DFT results

Compound & Symmetry & Case & Theory & Calculated band gap [eV] & expt. \\
\hline
Cu$_{15}$RhB$_{16}$S$_{32}$ & P$\bar{4}$ & - & DD-r²SCANH with spin-orbit coupling & 1.51 & - \\
LiInSe2 & R-3m & (10-10) surface, 11.2 Å film & HSE06 & 0.00 & bulk LiInSe2 (Pna21): band gap = 2.85 eV \\
In$_{5}$Ga$_{2}$AlN$_{8}$ & P3m1 & - & HSE06 & 1.28 & - \\
Sr10Mg5WMo4O30 & P-1 & - & r²SCAN & 2.61 & - \\
K$_{4}$(O$_{2}$)$_{6}$Cl & Im$\bar{3}$ & - & HSE06 & 1.44 & - \\
Ba$_{2}$InTiO$_{6}$ & Fm$\bar{3}$m & - & HSE06 & 0.00 & - \\
TlAlP$_{2}$S$_{7}$ & C2 & - & HSE06 & 3.19 & - \\
CsAm$_{2}$Cl$_{8}$ & C2/m & - & HSE06 & 0.00 & - \\
YAu$_{4}$Sn & P6/mmm & - & HSEsol & 0.00 & - \\
SrBi$_{2}$TiO$_{6}$ & R3 & - & AM05 & 2.86 & - \\
orthorhombic copper germanium selenide & - & (010)-plane biaxial strain: +1% & r²SCAN+SOC & 0.00 & unstrained Cu2GeSe3 (Imm2): band gap = 0.8 eV (thermal gap) \\
Na2Pb3ThS6 & C2/m & - & r²SCAN+rVV10 & 2.37 & - \\
SrCdCu$_{4}$O$_{6}$ & Pmm2 & (001)-plane biaxial strain: +3.6% & HSE06 & 0.00 & - \\
Li4OsH6 & R-3c & - & r²SCAN & 3.18 & - \\
Na$_{4}$BaBi$_{2}$ & R$\bar{3}$m & - & HSE06 & 0.63 & - \\
RbAg$_{2}$YCl$_{6}$ & R3 & - & HSE06 & 3.93 & - \\
Mg$_{5}$VO$_{6}$ & R$\bar{3}$m & - & HSE06 & 3.25 & - \\
BaIn$_{2}$SnO$_{6}$ & R3 & - & HISS & 3.56 & - \\
C17H11NO & Pc & - & r²SCAN+rVV10 & 1.82 & - \\
PdB$_{2}$S$_{4}$O$_{16}$ & P$\bar{1}$ & - & HSE06 & 3.67 & - \\
Bi$_{2}$OS$_{2}$ & P4/nmm & - & r²SCAN+rVV10 & 1.08 & optical gap = 0.99 eV (from a Tauc plot that assumes a direct transition, at an unstated temperature, by diffuse reflectance, on a powder) \\
In2Al2AsP3 & P3m1 & - & CAM-B3LYP & 4.21 & - \\
CrHfAs$_{2}$ & P$\bar{3}$m1 & +2% biaxial strain parallel to (0001), zero out-of-plane strain & HSEsol & 0.00 & - \\
Ca4PtAu & P4/mmm & (101) surface, 8.1 Å film & HSE06 & 0.00 & - \\
YCrF$_{6}$ & R$\bar{3}$ & -4.5% biaxial strain parallel to (0001), zero out-of-plane strain & HSE06 & 5.82 & - \\
BiAlSbO$_{6}$ & P$\bar{3}$1c & - & r²SCAN & 0.00 & - \\
La$_{3}$In$_{5}$O$_{12}$ & Ia$\bar{3}$d & - & r²SCAN & 2.73 & - \\
HfCr$_{2}$N & P4/nmm & - & HSE06 & 0.00 & - \\
Ti$_{7}$MoO$_{8}$(SO$_{4}$)$_{8}$ & P1 & - & HSE06 & 1.56 & - \\
Hf$_{3}$TiRu$_{2}$Pt$_{2}$Sb$_{4}$ & C2 & - & HSE06 & 1.57 & - \\
hafnium triselenide (HfSe$_{3}$) & P2$_{1}$/m & -0.75% [010] uniaxial strain & HSE06+D3 & 0.95 & unstrained HfSe3 (P21/m): band gap = 1.02 eV \\
Y5ScP2As3Sb & Cm & - & HSE06 & 0.00 & - \\